## AgCu4F7 (Imm2, no. 44)
DFT (r2SCAN) results
remark: without LO-TO splitting
highest Γ-point phonon frequency: 550 cm⁻¹

## MoNi3 (P63/mmc, no. 194)
EAM (force field) results
remark: without LO-TO splitting
highest Γ-point phonon frequency: 288 cm⁻¹

## SbPS (P1)
r2SCAN+rVV10 results
remark: without LO-TO splitting
highest Γ-point phonon frequency: 454 cm⁻¹

## Sr2Ga2Al2TeS7 (Cm, no. 8), +2.4% axial strain in the [100] direction
DFT (PBEsol) results
remark: without LO-TO splitting
highest Γ-point phonon frequency: 456 cm⁻¹

## Ni3Al (Fm-3m)
EAM (force field) results
remark: without LO-TO splitting
highest Γ-point phonon frequency: 353 cm⁻¹

## HgZrF6 (R-3, no. 148)
DFT (PBEsol) results
remark: without LO-TO splitting
highest Γ-point phonon frequency: 619 cm⁻¹

## In2PaBr6 (P21/c, no. 14)
r2SCAN+rVV10 results
remark: without LO-TO splitting
highest Γ-point phonon frequency: 191 cm⁻¹

## Ta2HfW5 (P-4m2)
hybrid DFT (HSE06) results
remark: without LO-TO splitting
highest Γ-point phonon frequency: 206 cm⁻¹

## SrMg2Se3 (Immm, no. 71)
DFT (r2SCAN) results
remark: without LO-TO splitting
highest Γ-point phonon frequency: 247 cm⁻¹

## NiCu4 (I4/m, no. 87), under biaxial strain of +1.2% in the (001) plane
DFT (PBEsol) results
remark: without LO-TO splitting
highest Γ-point phonon frequency: 244 cm⁻¹

## ZnPSeS2 (C2/m)
PET-OMAD-S+D3(BJ) (machine-learned potential) results
remark: without LO-TO splitting
highest Γ-point phonon frequency: 560 cm⁻¹

## Ag3AuS2 (I4132)
DFT (r2SCAN) results
remark: without LO-TO splitting
highest Γ-point phonon frequency: 306 cm⁻¹

## PbTe (P63/mmc), -0.8% uniaxial strain along [11-20]
hybrid DFT (HSE06) results
remark: without LO-TO splitting
highest Γ-point phonon frequency: 108 cm⁻¹
experimental value: unstrained PbTe (rocksalt, Fm-3m): highest zone-centre phonon 25.81 cm⁻¹ (single crystal, 100 K, inelastic neutron scattering)

## fluorite-type SrCl2 (Fm-3m)
optB86b-vdW results
remark: without LO-TO splitting
highest Γ-point phonon frequency: 185 cm⁻¹

## BaPtSn2 (R-3m, no. 166)
DFT (PBEsol) results
remark: without LO-TO splitting
highest Γ-point phonon frequency: 153 cm⁻¹

## Ti3Si (Pm-3n)
DFT (r2SCAN) results
remark: without LO-TO splitting
highest Γ-point phonon frequency: 338 cm⁻¹

## Pb3O4 (P21/c)
r2SCAN+rVV10 results
remark: without LO-TO splitting
highest Γ-point phonon frequency: 617 cm⁻¹
experimental value: Pb3O4 (minium, P42/mbc): highest zone-centre phonon 548 cm⁻¹ (powder, 295 K, micro-Raman)

## Ti2SbS (R3m, no. 160)
DFT (PBEsol) results
remark: without LO-TO splitting
highest Γ-point phonon frequency: 398 cm⁻¹

## Cu3PS4 (I-42m)
DFT (r2SCAN) results
remark: without LO-TO splitting
highest Γ-point phonon frequency: 464 cm⁻¹
experimental value: Cu3PS4 (Pmn21): highest zone-centre phonon 539 cm⁻¹ (298 K, A' mode, IR and Raman)

## AuC2N3 (Cmcm, no. 63)
rVV10 results
remark: without LO-TO splitting
highest Γ-point phonon frequency: 2349 cm⁻¹

## CsMg2GaSe4 (I-42m, no. 121)
DFT (r2SCAN) results
remark: without LO-TO splitting
highest Γ-point phonon frequency: 251 cm⁻¹

## AgSeS2O8 (C2/m, no. 12)
r2SCAN+rVV10 results
remark: has imaginary modes; without LO-TO splitting
highest Γ-point phonon frequency: 1327 cm⁻¹

## Co2N (Pnnm, no. 58), under biaxial strain of +2.4% in the (001) plane, other dimensions fixed
PET-OMAD-S (machine-learned potential) results
remark: without LO-TO splitting
highest Γ-point phonon frequency: 583 cm⁻¹

## Ge2N2O (I4/mmm, no. 139)
DFT-LDA results
remark: without LO-TO splitting
highest Γ-point phonon frequency: 994 cm⁻¹

## Ba2SnF8 (C2/m, no. 12)
DFT (r2SCAN) results
remark: without LO-TO splitting
highest Γ-point phonon frequency: 595 cm⁻¹

## VMoFe2As4 (Pm, no. 6)
PET-OMat-S (machine-learned potential) results
remark: without LO-TO splitting
highest Γ-point phonon frequency: 311 cm⁻¹

## RbVF6 (R-3m, no. 166)
DFT (r2SCAN) results
remark: without LO-TO splitting
highest Γ-point phonon frequency: 671 cm⁻¹

## CdIn2Se4 (P-42m)
r2SCAN+rVV10 results
remark: without LO-TO splitting
highest Γ-point phonon frequency: 215 cm⁻¹

## ScP3O9 (Cc)
DFT (r2SCAN) results
remark: without LO-TO splitting
highest Γ-point phonon frequency: 1335 cm⁻¹

## TiNiPtAl (F-43m, no. 216)
SevenNet-0 (machine-learned potential) results
remark: doubtful: it relaxed to a cell whose proportions differ from the given one's by over 8%; without LO-TO splitting
highest Γ-point phonon frequency: 276 cm⁻¹

## K3F2Br (Immm, no. 71)
hybrid DFT (HSE06) results
remark: without LO-TO splitting
highest Γ-point phonon frequency: 220 cm⁻¹

## Cu2InGaSe2Te2 (C2, no. 5), under biaxial strain of +3% in the (001) plane
DFT (r2SCAN) results
remark: without LO-TO splitting
highest Γ-point phonon frequency: 201 cm⁻¹